Calculated properties

r2SCAN+rVV10 gives tetragonal Hg4BeSe5 in I-4 a C11 of 75.7 GPa, a C12 of 44.7 GPa, a C13 of 51.1 GPa, a C33 of 73.6 GPa, a C44 of 25.3 GPa and a C66 of 19.8 GPa.
r2SCAN+U gives Ba3Hf2VO9 in C2/m a mean-field transition temperature TMF of 21 K and a Curie-Weiss temperature θCW of -22 K.
r2SCAN+rVV10 gives monoclinic Tl3LaNp2Se6 in C2/m an enthalpy of formation of -1.46 eV/atom.
HSE06 gives pyrochlore Sc2Si2O7 in Fd-3m a calculated direct band gap of 5.79 eV, a density ρ of 4.30 g/cc and a decomposition energy ΔEd (compound minus competing phases) of 86 meV per atom. In the lab, it shows a density of 4.28 g/cm³ (pyrochlore).
r2SCAN+rVV10 predicts that a film of Se(10-10) [P3121] on B(10-11) [R-3m] has a shortest distance across the interface of 1.98 angstrom and an interfacial dipole energy of -0.0349 eV.
r²SCAN gives a dilute Sb solute in Nb3Si in I-4 (remark: it replaces Si; with a chemical potential of -1.97 eV for the replaced atom) an enthalpy of solution from the pure element of -0.65 eV.
r2SCAN+rVV10 predicts that a film of Ag3Sn(100) [Pmmn] on Hf2Ge(112) [I4/mcm] has a work per unit area to separate the interface into two free surfaces of 2.68 J m-2, a shortest distance across the interface of 2.67 angstrom and a work function difference (film minus the substrate) of 1.25 eV.
r2SCAN+rVV10 predicts that TbTmGeCl2 in P3m1 has a mh* (ab plane) of 0.65 m0 and a hole eff. mass (c direction) of 17 m0.
r²SCAN gives tetragonal Ti5WGa4 in P4/mmm a NN Ti–Ga separation of 2.73 angstrom and a NN Ti–W separation of 2.76 angstrom.
r²SCAN predicts that tetragonal AgAuIn4 in P4/mmm has a perceptual lightness L* of 92, a CIELAB red-green coordinate a* of -2, a color parameter b* of -1 and a CIE 1976 a,b chroma of 3.
r2SCAN+SOC gives tetragonal Ti4VMn5 in P4/mmm a V orbital moment for magnetization along the c axis of -0.022 Bohr magnetons and a V orbital magnetic moment (spin quantization axis along a) of -0.023 Bohr magnetons.
HSE06 gives the β-Li3TaO4(010) surface in C2/c (terminated by Li3O3 over TaO, from the bulk band edges) a VBM depth below vacuum of 7.29 eV.
r²SCAN gives TaOs2 in I41/amd a modulus of rigidity (G) of 142 GPa and a Young's modulus of 373 GPa.
r2SCAN+rVV10 gives the alpha-Sr2VO4(100) surface (5.7 Å thin film) (remark: doubtful: it includes the strain energy of another functional's geometry) a surface formation energy of 1.43 J m-2.
r2SCAN+rVV10 gives monoclinic NaYBr4 in P2/m a NN Y–Br separation of 2.75 angstrom and a NN Na–Br separation of 2.91 angstrom.
SevenNet-l3i5 (machine-learned potential) gives monoclinic K6Hg3O in C2/m (under 1 GPa pressure) (remark: without LO-TO splitting) a highest-frequency Γ mode without LO–TO splitting of 287 cm^-1.
PET-OMAD-S (machine-learned potential) gives cubic PdGa in P213 (remark: without LO-TO splitting) a highest-frequency Γ mode without LO–TO splitting of 229 cm^-1.
r²SCAN gives monoclinic Ba6Zn2N in P21/c a NN Ba–N separation of 2.70 angstrom and a NN Ba–Zn separation of 3.44 angstrom.
r2SCAN+rVV10 gives melt-quenched amorphous Hf/Si-doped Al2O3 (12 cation % Hf and 12 cation % Si) (remark: a learned potential made the glass) a density ρ of 4.07 g/cc.
r2SCAN+rVV10 gives a film of Ge(111) [Fd-3m] on Bi2O2Te(101) [I4/mmm] a work per unit area to separate the interface into two free surfaces of 1.01 J m-2 and a shortest distance across the interface of 1.82 angstrom.
r²SCAN predicts that rhombohedral YZr3Co8 in R3m has a mean Bader charge on yttrium atoms of 1.46 e, a mean Bader charge on zirconium atoms of 1.39 e and a mean Bader charge on cobalt atoms of -0.70 e.
r2SCAN+SOC predicts that trigonal KTl2GaCl6 in P-3m1 has a SOC-corrected r2SCAN band gap of 3.84 eV.
revPBE gives C15 ZrCo2 in Fd-3m an enthalpy of formation of -0.31 eV/atom. As measured, ZrCo2 (Fd-3m) has a formation enthalpy of -107 kJ/mol (298 K, direct synthesis calorimetry).
r2SCAN+rVV10 gives triclinic C12H9BrClN3O4 in P-1 a magnitude of the Cl quadrupole coupling constant of 70.6 MHz and a frequency of the uppermost Cl NQR line of 35.4 MHz.